First-principles data

## cubic perovskite RbGeI3
HSE06 results
calculated direct gap E_g^dir: 0.63 eV
calculated band gap with SOC: 0.38 eV
calculated lowest direct energy gap with spin–orbit effects: 0.38 eV

## LaSmCr2O8 (I-4m2)
HSE06 results
remark: 4f levels left out
calculated direct gap E_g^dir: 2.20 eV

## Cs2Ge4O9 (P6_3/m)
r²SCANh results
calculated direct gap E_g^dir: 4.69 eV
density: 5.22 g/cm³
formation energy with respect to competing phases: -9 meV atom⁻¹

## spurrite (Ca5Si2O8(CO3))
HSE06 results
calculated direct gap E_g^dir: 6.42 eV
calculated band gap with SOC: 6.39 eV

## C10H22Cl2N2O4 (P-1)
r²SCAN+rVV10 results
calculated direct gap E_g^dir: 5.36 eV

## Ce3ONS2 (C2/m)
HSE06 results
calculated direct gap E_g^dir: 1.68 eV

## Li3TaO4 (P2/c)
HSE06 results
calculated direct gap E_g^dir: 6.18 eV
calculated band gap with SOC: 6.11 eV
calculated lowest direct energy gap with spin–orbit effects: 6.16 eV
experiment: Li3TaO4 (alloy, Fm-3m): smallest direct gap = 4.95 eV (diffuse reflectance), band gap = 4.65 eV

## Pb6GeO8 (F-43m)
HSE06 results
calculated direct gap E_g^dir: 3.34 eV
calculated band gap with SOC: 3.03 eV

## Yb2Mn2O7 pyrochlore
HSE06 results
calculated direct gap E_g^dir: 2.72 eV

## K3PtHS2O6Cl2 (Cmc2_1)
HSE06 results
calculated direct gap E_g^dir: 4.61 eV
calculated band gap with SOC: 4.46 eV
calculated lowest direct energy gap with spin–orbit effects: 4.47 eV

## SnPO3Cl3 (P-1)
HSE06 results
calculated direct gap E_g^dir: 4.79 eV

## Lu2Zr2O7 (C2/m)
HSE06 results
calculated direct gap E_g^dir: 5.94 eV
calculated band gap with SOC: 5.81 eV
calculated lowest direct energy gap with spin–orbit effects: 5.92 eV

## CeTeCl (Pnma)
HSE06 results
calculated direct gap E_g^dir: 1.41 eV

## CaSnI (R-3m)
r²SCAN+rVV10 results
calculated direct gap E_g^dir: 1.14 eV
calculated band gap with SOC: 0.69 eV

## beta-PbAlO(BO3)
HSE06 results
calculated direct gap E_g^dir: 3.72 eV
calculated band gap with SOC: 3.57 eV
calculated lowest direct energy gap with spin–orbit effects: 3.57 eV

## CrS (C2/c)
HSE06+D3 results
remark: D3 may have made this false
calculated direct gap E_g^dir: 1.79 eV

## chalcopyrite CuGaS2 (I-42d)
HSE06 results
calculated direct gap E_g^dir: 2.20 eV
calculated band gap with SOC: 2.20 eV
experiment: band gap = 2.4 eV, band gap = 2.43 eV

## AuAlSe2 (C2)
HSE06 results
calculated direct gap E_g^dir: 2.65 eV
calculated band gap with SOC: 2.39 eV
calculated lowest direct energy gap with spin–orbit effects: 2.51 eV

## CsScHf3O8 (Cm)
r²SCAN0 results
calculated direct gap E_g^dir: 7.28 eV
density: 7.52 g/cm³
formation energy with respect to competing phases: 0 meV atom⁻¹

## Sr2Br3F13 (P-1)
PBE0 results
calculated direct gap E_g^dir: 6.12 eV
calculated band gap with SOC: 6.10 eV
density: 3.07 g/cm³
formation energy with respect to competing phases: 23 meV atom⁻¹

## MnO2 (R-3m)
r²SCAN+U+rVV10 results
calculated direct gap E_g^dir: 2.30 eV
experiment: MnO2 (P42/mnm): band gap = 0.26 eV (powder)

## BaMg2MnH8 (P42/mmc)
HSE06 results
calculated direct gap E_g^dir: 2.35 eV

## C10H4Br2O3 (P21/c)
r²SCAN+rVV10 results
calculated direct gap E_g^dir: 2.63 eV

## CeTbAgS4 (Imma)
r²SCAN+rVV10 results
remark: 4f levels left out
calculated direct gap E_g^dir: 1.11 eV

## BaLa2MnSe5 (I4/mcm)
HSE06 results
calculated direct gap E_g^dir: 1.66 eV

## RbBiS2 (R3m)
HSE06 results
calculated direct gap E_g^dir: 2.37 eV
calculated band gap with SOC: 1.50 eV
calculated lowest direct energy gap with spin–orbit effects: 1.84 eV
experiment: RbBiS2 (R-3m): band gap = 1.36 eV (300 K, thermal gap)

## Ba2InUS6 (Pmn2_1)
HSE06 results
calculated direct gap E_g^dir: 2.14 eV

## TmCu3S3 (R-3)
HSE06 results
remark: 4f levels left out
calculated direct gap E_g^dir: 2.53 eV

## CsRb2PuCl5 (Immm)
HSE06 results
calculated direct gap E_g^dir: 0.73 eV

## InTiF5 (Immm)
HSE06 results
calculated direct gap E_g^dir: 3.03 eV
calculated band gap with SOC: 2.38 eV

## Pb6AmF15 (R3m)
r²SCAN results
calculated direct gap E_g^dir: 0.76 eV
calculated band gap with SOC: 0.59 eV

## BiSbTe3 (R3m)
GW (G0W0 from r²SCAN) results
calculated direct gap E_g^dir: 0.66 eV
Z factor at the valence band edge: 0.76
CBM quasiparticle weight Z: 0.77